{"formula": "eta-Sn4Au", "sg": "Ccce", "xc": "DFT-LDA", "cell parameter a [angstrom]": 6.458, "b [angstrom]": 11.678, "lattice constant c [angstrom]": 6.421, "observed": "a = 6.547, b = 11.757, c = 6.496 Å (X-ray diffraction, on the paper's own axes)"}
{"formula": "AlIn4P5", "sg": "I-4m2", "case": "(100) facet, thickness t = 6.1 Å", "xc": "HSEsol", "computed lowest direct band-gap energy E_dir [eV]": 1.444, "observed": "Al0.2In0.8P (P63mc): band gap 1.8 eV (nanostructure, 300 K, broad cathodoluminescence peak assigned to the shell)"}
{"formula": "Pd8Si2Bi", "sg": "C2/m", "xc": "optB88-vdW", "computed band gap Eg [eV]": 0.0}
{"formula": "amorphous In72Zn16Sn12 oxide", "xc": "r2SCAN+rVV10", "remark": "a learned potential made the glass", "ρ [g cm⁻³]": 6.765, "Young's modulus E [GPa]": 112.456, "average coordination number of the cations": 5.474, "average bond length d_avg [angstrom]": 2.129, "energy of formation from the elements [eV per atom]": -1.757}
{"formula": "PbCl2-type ThS2", "xc": "r2SCAN meta-GGA", "effective LO phonon energy ħω_LO [meV]": 33}
{"formula": "TlMnSe2O8", "sg": "C2/m", "xc": "r2SCAN meta-GGA", "total magnetic moment per atom [μB/atom]": 0.0}
{"formula": "UAs", "sg": "Pm-3m", "case": "(110) facet, thickness t = 12.2 Å", "xc": "DFT-LDA", "remark": "doubtful: it includes the strain energy of another functional's geometry", "surface energy [J/m^2]": 1.3}
{"formula": "Cd2PbSe3", "sg": "P3m1", "xc": "DFT (PBEsol)", "computed band gap Eg [eV]": 0.8}
{"formula": "Ga2In2N3As", "sg": "P3m1", "xc": "DFT (PBEsol)", "computed band gap Eg [eV]": 0.0}
{"formula": "Mg4SeTe3", "sg": "I-42m", "case": "+0.8% biaxial strain in the (001) plane", "xc": "PET-OMat-S+D3(BJ) (machine-learned potential)", "ΔE vs. the undeformed cell [meV/atom]": 0.345, "mean in-plane stress (negative in compression) [GPa]": 0.218}
{"formula": "trigonal Y2O2S", "case": "temperature: 300", "xc": "HSE06 hybrid DFT", "largest principal value of the lattice thermal conductivity tensor at 300 K (HSE06, phonon BTE) [W/m·K]": 16.71, "isotropic average of κl at 300 K in the absence of isotopic disorder (HSE06 Boltzmann transport calculation) [W/m·K]": 15.06, "relative weight of the four-phonon channel in the scattering of phonons that carry heat, from HSE06-based Boltzmann transport at 300 K [%]": 3.7, "phonon MFP at 50% of cumulative κL at 300 K from the HSE06 Boltzmann transport equation [nm]": 52.9, "BTE-calculated a-axis lattice thermal conductivity κL at T = 300 K at the HSE06 level [W/m·K]": 16.71, "HSE06 phonon thermal conductivity in the b direction at 300 K from Boltzmann transport theory [W/m·K]": 16.71}
{"formula": "ScTi2N2", "sg": "C2/m", "case": "double counting: following, bands: r2scan, kelvin: 600", "xc": "r2SCAN+DMFT at 600 K", "relative DMFT spectral weight of the magnetic ions at the poorer gap edge (taken as 0 for no gap or a gap set by a wide band) [%]": 0.00}
{"formula": "rhombohedral GeTe", "case": "iron-on-germanium substitution, doped with 3.7% iron", "xc": "r2SCANh", "total magnetic moment per cell [μB]": 4, "maximum atom-resolved spin moment [μB]": 3.506}
{"formula": "SrSiTeO6", "sg": "P312", "case": "electrons", "xc": "r2SCAN + SOC", "S (900 K, doping 1e+18 cm⁻³) [μV K⁻¹]": -570, "S (900 K, doping 1e+19 cm⁻³) [μV K⁻¹]": -373, "S (900 K, doping 1e+20 cm⁻³) [μV K⁻¹]": -187, "S (900 K, doping 1e+21 cm⁻³) [μV K⁻¹]": -59}
{"formula": "PtCaTeO6", "sg": "P312", "xc": "r2SCAN meta-GGA", "linear pressure coefficient of Eg [meV/GPa]": 14.6, "computed ∂Eg/∂(ln V) [eV]": -1.50, "computed direct band gap deformation potential ∂Eg,dir/∂ln V [eV]": -1.59, "bulk modulus under hydrostatic loading [GPa]": 102}
{"formula": "dietzeite (Ca2CrO4(IO3)2·H2O)", "xc": "r2SCAN meta-GGA", "hull distance [meV/atom]": 3, "cohesive energy per atom [eV per atom]": 4.13, "mass density [g cm⁻³]": 3.82, "ΔEf with SOC [eV per atom]": -1.568}
{"formula": "Y2Sc2InN5", "sg": "Immm", "xc": "PET-OMAD-S (machine-learned potential)", "lowest zone-centre optic mode frequency (negative when imaginary) [cm^-1]": 87.97}
{"formula": "Ca2BaAs2", "sg": "P-3m1", "xc": "r2SCAN+rVV10", "root-mean-square displacement of Ba along one axis at 0 K [angstrom]": 0.042, "root-mean-square displacement of Ca along one axis at 0 K [angstrom]": 0.053, "root-mean-square displacement of As along one axis at 0 K [angstrom]": 0.046}
{"formula": "LiAcPu2N4", "sg": "Cmcm", "xc": "HSE06 hybrid DFT", "computed minimum direct energy gap [eV]": 0.50}
{"formula": "Pd7Mg3Si4", "sg": "C2/m", "xc": "r2SCAN meta-GGA", "palladium 4d density of states at the Fermi energy per eV per palladium atom": 0.18, "silicon 3p density of states at the Fermi energy per eV per silicon atom": 0.48}
{"formula": "In2Hf2O7", "sg": "C2/m", "xc": "DFT (PBEsol)", "lowest zone-centre optic mode frequency (negative when imaginary) [cm^-1]": 26.91}
{"formula": "ZnZrF6", "sg": "R-3", "xc": "r2SCAN shifted to the HSE06 gap", "refractive index n (λ → ∞)": 1.47, "optical dielectric constant": 2.15, "RI at 589 nm": 1.47, "long-wavelength refractive-index anisotropy": 0.003, "Δn(589 nm)": 0.003, "Vd": 81}
{"formula": "C19H12O2S2", "sg": "C2/c", "xc": "r2SCAN+rVV10", "computed minimum direct energy gap [eV]": 2.74}
{"formula": "Ca2SrSe3", "sg": "P-3m1", "case": "bromine-on-selenium substitution, Wyckoff position 1b at (0, 0, 0.5), most favourable chemical potential limit for the defect", "xc": "r2SCAN+rVV10 with HSE06 band edges", "defect formation energy E^f for a mid-gap Fermi level [eV]": -1.21}
{"formula": "Y3ScGeBiS2", "sg": "Pm", "xc": "PET-OMat-S (machine-learned potential)", "modulus of rigidity (Hill average) [GPa]": 37.37, "Hill-averaged Young's modulus [GPa]": 94.50, "Hill-averaged Poisson ratio": 0.264, "polycrystalline longitudinal sound velocity [km/s]": 4.537, "vt (polycrystal) [km/s]": 2.568, "Debye temperature from elastic wave velocities [K]": 294.4}
{"formula": "As2S3", "sg": "Pmn21", "xc": "r2SCAN+rVV10", "volume [Å³/atom]": 26, "observed": "As2S3 (P21/c): volume 23.38 Å³/atom (diffraction)"}
{"formula": "Ru2AgCsO8", "sg": "R-3", "xc": "r2SCAN meta-GGA", "volume [Å³/atom]": 18}
{"formula": "Hg2Cd2ZnSe5", "sg": "I-4m2", "xc": "r2SCAN + SOC", "remark": "The undoped crystal's own electrons and holes change the coefficient by 10 μV/K or more up to 10¹⁹ per cm³ at 600 K and up to 10²⁰ at 900 K, and the second set's often at heavier doping and lower temperature too. Those values, of which some even have their sign reversed, hang on the gap, and on giving electrons and holes the same relaxation time. r2SCAN usually makes a gap too narrow. HSE06 gives these bands a gap of 0.68 eV", "intrinsic electrical conductivity in the a direction divided by the relaxation time at 300 K [×10¹⁸ per Ω m s]": 0.011, "intrinsic electrical conductivity in the a direction divided by the relaxation time at 600 K [×10¹⁸ per Ω m s]": 0.30, "intrinsic electrical conductivity in the a direction divided by the relaxation time at 900 K [×10¹⁸ per Ω m s]": 1.1, "σc/τ (undoped, 300 K) [×10¹⁸ per Ω m s]": 0.0082, "σc/τ (undoped, 600 K) [×10¹⁸ per Ω m s]": 0.23, "σc/τ (undoped, 900 K) [×10¹⁸ per Ω m s]": 0.82}
{"formula": "AlZn4Ni5", "sg": "P4/mmm", "xc": "r2SCAN meta-GGA", "computed band gap Eg [eV]": 0.0}
{"formula": "MgBiO2F", "sg": "P4mm", "case": "at 600 kelvin", "xc": "r2SCAN+rVV10", "a-axis κph within one 100 nm crystallite [W/m·K]": 3.3, "lattice thermal conductivity κL of an individual 100 nm crystallite along the b axis [W/m·K]": 3.3, "κL along c in a single 100 nm grain [W/m·K]": 1.0}
{"formula": "MgBa2Si2O7", "sg": "C2/c", "case": "(010) facet, outermost layer 2 Ba, subsurface 2 O, from the bulk band edges", "xc": "r2SCAN meta-GGA", "conduction band minimum below the vacuum level [eV]": -1.1}
{"formula": "low quartz (SiO2)", "case": "gallium–nitrogen complex (Ga_Si–N_O)", "xc": "PBE0", "pair binding energy (Ga_Si⁰ + N_O⁺ ⇌ (Ga_Si–N_O)⁺, positive means attraction) [eV]": 2.24, "pair binding energy (Ga_Si⁰ + N_O⁰ ⇌ (Ga_Si–N_O)⁰, positive means attraction) [eV]": 1.71, "pair binding energy (Ga_Si⁻ + N_O⁰ ⇌ (Ga_Si–N_O)⁻, positive means attraction) [eV]": 0.14, "pair binding energy (Ga_Si⁻ + N_O⁻ ⇌ (Ga_Si–N_O)²⁻, positive means attraction) [eV]": -1.56}